DFT results

[DFT (r2SCAN)] CaB5C2N2H3 in Cmc21: K0 = 102 GPa
[WC] lithium chromium telluride (LiCrTe2) in P-3m1: calculated Eg = 0.00 eV
[DFT (r2SCAN)] FeRuIr4 intermetallic in Cmc21: ΔHf = -0.02 eV/atom
[r2SCAN + spin-orbit coupling] Hg5Te4Se in R3m (remark: The undoped crystal's own electrons and holes change the coefficient by 10 μV/K or more up to 10¹⁹ per cm³ at 300 K, up to 10²⁰ at 600 K and up to 10²⁰ at 900 K, and the second set's often at heavier doping and lower temperature too. Those values, of which some even have their sign reversed, hang on the overlap, and on giving electrons and holes the same relaxation time. r2SCAN can close a real gap. HSE06 gives these bands no gap): intrinsic electrical conductivity divided by the relaxation time at 300 K = 0.83 ×10¹⁸ per Ω m s, intrinsic electrical conductivity divided by the relaxation time at 600 K = 2.2 ×10¹⁸ per Ω m s, intrinsic electrical conductivity divided by the relaxation time at 900 K = 3.8 ×10¹⁸ per Ω m s
[MACE-MPA-0 (machine-learned potential)] molybdenum thallium fluoride (MoTlF6) in Fm-3m: atomic volume = 29.3 Å3/atom
[DFT (r2SCAN)] HfTa2Si2 in P4/mbm, neutral Si vacancy, 40-atom cell: mean outward displacement of first-shell atoms from the defect site = -0.007 Å, maximum host-atom displacement Δr_max = 0.180 Å
[r2SCAN+U] strontium gallium tungsten oxide (SrGaWO5) in C2/c (remark: has imaginary modes; without LO-TO splitting): highest optical phonon frequency at Γ = 843 cm^-1
[DFT (r2SCAN)] copper phosphide (CuP2) in P21/c: calculated Eg = 1.00 eV; vs experimental value: band gap 1.51 eV (optical absorption edge at room temperature)
[r2SCAN with HSE06 band edges] lutetium gallium oxide (Lu3Ga5O12) in Ia-3d, gallium on the lutetium site (Ga_Lu), under the most favorable growth conditions for the defect (remark: further charges may be stable): formation energy at the VBM for charge state +1 = 0.75 eV, formation energy at the VBM for charge state 0 = 1.75 eV, formation energy at the VBM for charge state -1 = 6.53 eV, formation energy at the VBM for charge state -2 = 11.03 eV
[DFT (r2SCAN)] BaCa2PdO5 in Immm (remark: has imaginary modes; without LO-TO splitting): highest optical phonon frequency at Γ = 632 cm^-1
[DFT (r2SCAN)] CaPt2Si3 in C2/m: bulk resistivity times mean free path along the axis where the product is largest = 108 ×10⁻¹⁶ Ω m²
[DFT (r2SCAN)] Y4SiAs2S in P2/m: plasma energy = 2.05 eV, square root of the mean-square Fermi velocity = 5.79 ×10⁵ m/s, product of resistivity and mean free path = 71.0 ×10⁻¹⁶ Ω m², lowest free-carrier plasma energy = 1.81 eV, maximum plasma frequency = 2.18 eV, resistivity–mean free path product along the best axis = 61.4 ×10⁻¹⁶ Ω m²
[DFT (r2SCAN)] Ni2ZnIn in Fm-3m: shear modulus = 32.8 GPa, E = 91.7 GPa, Poisson ratio (ν) = 0.40, D_calc = 9.24 g cm⁻³, bulk modulus (K) = 151 GPa, universal anisotropy index A^U = 11
[DFT (r2SCAN)] strontium cerium nitride (SrCeN2) in R-3m: √⟨u²⟩ per Cartesian component for Sr at 0 K = 0.040 Å, √⟨u²⟩ per Cartesian component for Ce at 0 K = 0.031 Å, √⟨u²⟩ per Cartesian component for N at 0 K = 0.065 Å
[r2SCAN shifted to the HSE06 gap] aluminum oxide (Al2O3) in C2/m: direct absorption edge (α = 1 μm⁻¹) = 6.55 eV, calculated absorption onset energy minus bandgap = 0.61 eV, direct absorption edge (α = 10 μm⁻¹) = 8.15 eV, optical absorption coefficient for vertical transitions at a wavelength of 589 nm = 0.00 per μm, maximum theoretical PV efficiency for a 0.5-micrometer-thick absorber (direct absorption only) = 0.0 %
[DFT (r2SCAN)] antiperovskite Fe3PdN: DOS near EF (about ±0.2 eV) = 0.639 states/eV per atom, spin polarization P close to the Fermi level = -78.97 %, largest atomic spin magnetic moment = 2.809 μB